Ca4YO10B3 (Cm), CB electrons | r²SCAN + spin-orbit coupling | maximum power factor per unit relaxation time (PF/τ) for Seebeck magnitudes ≥ 100 μV/K at 300 K 3.6 ×10¹⁰ W/(m K² s)
K4OBr2 (I4/mmm) | vdW-DF-cx | electron effective mass 0.39 mₑ
Cr4InS8 (F-43m) | r²SCAN | interband imaginary permittivity ε″ at 3 eV 5.9 | interband imaginary permittivity ε″ at 5 eV 6.6
AlCo2O4 (Imma) | r²SCAN+U | average second-order on-site IFC of Co atoms 360 N/m | average second-order on-site IFC of Al atoms 321 N/m | average second-order on-site IFC of O atoms 278 N/m
LaCo2Cu3 (P6/mmm) | r²SCAN | ρ 8.32 g cm⁻³
SnGe4C (I-4m2) | r²SCAN | minimum optical phonon frequency ω_min at the Γ point (imaginary modes negative) 58.17 1/cm
Ga3Rh4MgY2 (P-4m2) | r²SCAN | L* 79 | a* 1 | CIE b* -2 | chroma C* 2
CoC6O2N6H8 (C2/m) | r²SCAN+rVV10 | 300 K effective density of valence-band states N_V 1.2e+20 cm⁻³ | splitting between the top valence band and the next same-spin band 0.15 eV | depth of the opposite-spin valence-band top below the VBM 0.95 eV
CaCo2Mn4O12 (P1) | r²SCAN+U+rVV10 | CB effective mass m_e* at 17° from the a* direction 1.7 mₑ | m_e* at 13° from b 1.9 mₑ | electron effective mass at 9° from [1−11] 4.2 mₑ
CuKCsSb (Cmcm) | HSE | theoretical minimum vertical gap between the valence and conduction bands 1.33 eV | bandgap calculated with spin–orbit coupling (SOC) 1.19 eV | theoretical min. direct gap (incl. SOC) 1.32 eV
Ge3TeSe2 (P21/m) | HSE06 + spin-orbit coupling | σ_3/τ (undoped, 300 K) 0.00027 ×10¹⁸ per Ω m s | σ_3/τ (undoped, 600 K) 0.037 ×10¹⁸ per Ω m s | σ_3/τ (undoped, 900 K) 0.22 ×10¹⁸ per Ω m s
Ti3Ba4O10 (Fmm2), holes | r²SCAN + spin-orbit coupling | thermoelectric power at 900 K and a carrier density of 1e+18 cm⁻³ 841 μV/K | thermoelectric power at 900 K and a carrier density of 1e+19 cm⁻³ 642 μV/K | thermoelectric power at 900 K and a carrier density of 1e+20 cm⁻³ 444 μV/K | thermoelectric power at 900 K and a carrier density of 1e+21 cm⁻³ 244 μV/K
BiPdNb (I4/mmm) | r²SCAN | interband imaginary permittivity ε″ at 0.5 eV 74 | interband imaginary permittivity ε″ at 0.75 eV 35 | interband imaginary permittivity ε″ at 1 eV 29 | interband imaginary permittivity ε″ at 1.25 eV 23 | interband imaginary permittivity ε″ at 1.5 eV 17 | interband imaginary permittivity ε″ at 2 eV 15
CrBiO4F (C2/m) | r²SCAN+U | cell volume per atom 16 Å^3/atom
Nb3Ti2Ge3 (Cmcm) | r²SCAN | ρ 7.55 g cm⁻³
La2NiAl4Ge2 (I4/mmm), (101) surface, 4.1 Å film | GGA-PBEsol | vacuum work function 3.4 eV
SnCuTb3S7 (P6_3), sulfur vacancy, direct coordinates 0.08 0.56 0.26, Wyckoff symbol 6c | DD-RSH-CAM (remark: further charges may be stable; 4f levels left out) | (+2/0) charge transition level above the VBM 1.17 eV | (+2/0) charge transition level below the CBM 1.79 eV
Li6FeH8 (Fm-3m) | r²SCAN + spin-orbit coupling | spin splitting ΔE_VB 0.00 meV | α (VB spin splitting) 0.00 eV Å | conduction-electron spin splitting 0.00 meV | linear spin-splitting coefficient of the conduction band 0.00 eV Å
SnGdO (P4/nmm) | GGA-PBEsol | a-axis length 3.934 Å | cell parameter along the c axis 7.848 Å
ZrTl2Br5F (I4mm) | r²SCAN+rVV10 | hull distance 63 meV per atom | cohesive energy (E_coh) 3.74 eV/atom | ρ 5.63 g cm⁻³ | ΔH_f (incl. SOC) -1.588 eV/atom
Re3Si4 (I4/mmm), in the unit cell of Mn3Si4 | GGA-PBEsol | minimum optical phonon frequency ω_min at the Γ point (imaginary modes negative) 115.1 1/cm
C8H20Cu4N2O18P4 (P-1) | r²SCAN+rVV10 | CB effective mass m_e* at 6° from the a* direction 26 mₑ
Au3Pt2Pd6 (P-1) | r²SCAN | bandgap calculated with spin–orbit coupling (SOC) 0.00 eV
Ru, +3% strain applied along the [0001] axis | EAM (force field) | cell volume per atom 14 Å^3/atom [lab value: unstrained Ru (P63/mmc): volume 13.55 Å³/atom (diffraction)]